Computed values

At the r2SCAN+rVV10 level, a half-Heusler VFeSb(110)/cubic Ge(110) junction, coincidence cell 2 shows a work of interfacial separation of 2.58 J m⁻², a shortest nearest-neighbor distance across the interface of 2.34 Å and an interface dipole (ID) of -0.267 eV.
At the HSE06 hybrid DFT level, AuCuS4 (P21/m, monoclinic) shows a theoretical Eg (direct) of 1.73 eV, a bandgap calculated with spin–orbit coupling (SOC) of 1.23 eV and a theoretical minimum direct band gap with spin-orbit coupling of 1.77 eV.
At the r2SCAN + spin-orbit coupling level, conduction electrons in HgAgPS4 (Pc, monoclinic) shows a thermoelectric power at 900 K and a carrier density of 1e+18 cm⁻³ of -524 μV K⁻¹, a thermoelectric power at 900 K and a carrier density of 1e+19 cm⁻³ of -329 μV K⁻¹, a thermoelectric power at 900 K and a carrier density of 1e+20 cm⁻³ of -166 μV K⁻¹ and a thermoelectric power at 900 K and a carrier density of 1e+21 cm⁻³ of -87 μV K⁻¹.
According to r2SCAN+rVV10, a rhombohedral Bi2Te2Se(0001)/orthorhombic MoO3(100) junction has a work of interfacial separation of 0.23 J m⁻², a shortest nearest-neighbor distance across the interface of 3.28 Å and an interface dipole (ID) of -1.03 eV.
At the r2SCAN meta-GGA level, In4PtPdNa2 (Amm2, orthorhombic) shows an imaginary part of the dielectric constant due to interband transitions at 0.5 eV of 57, an imaginary part of the dielectric constant due to interband transitions at 0.75 eV of 41, an imaginary part of the dielectric constant due to interband transitions at 1 eV of 28, an imaginary part of the dielectric constant due to interband transitions at 1.25 eV of 29, an imaginary part of the dielectric constant due to interband transitions at 1.5 eV of 23 and an imaginary part of the dielectric constant due to interband transitions at 2 eV of 15.
According to r2SCAN+U, VMgO2 (R-3m, rhombohedral) (at a temperature of 600 K) has a lattice contribution to the thermal conductivity parallel to a of 12 W/m·K, a lattice thermal conductivity along the b axis of 12 W/m·K and a c-axis lattice thermal conductivity of 14 W/m·K.
According to r2SCAN meta-GGA, Al2AuNi2 (P4/mbm, tetragonal) (remark: metallic, and in good metals electrons carry most of the heat) has a K/G of 2.62, a P-wave velocity VP of 5.19 km/s, a shear wave velocity of 2.61 km/s, an average elastic wave velocity vm of 2.93 km/s, a Debye temperature θD of 370 K and a minimum phonon thermal conductivity of 1.0 W/m·K.
When CdTe (F-43m) is measured, the volume is 34.01 Å³/atom (diffraction). At the DFT-LDA level, CdTe (P63/mmc, hexagonal) shows a mean atomic volume of 27.0 A^3/atom.
According to r2SCAN meta-GGA, La6RuIrPt2 (R3) has an unscreened intraband plasma energy of 2.14 eV, a lowest-energy plasmon of 10.93 eV, a fraction of incident sunlight absorbed by an opaque specimen of 47 %, a visible transmittance T_vis at a film thickness of 10 nm of 28 %, a width of the energy range where the principal components of Re ε differ in sign of 0.00 eV and an avg. Im ε_inter for λ from 800 to 2500 nm of 33.
According to LAK, Ho2Ba3P4S16 (Pbcn, orthorhombic) has a heat of formation of -1.38 eV atom⁻¹.
According to WC, Nb2BaLi2O7 (I4/mmm, tetragonal) has a mean atomic volume of 12.0 A^3/atom.
At the HSE06 hybrid DFT level, RuCdRbCl6 (C2, monoclinic) shows a theoretical Eg (direct) of 2.08 eV.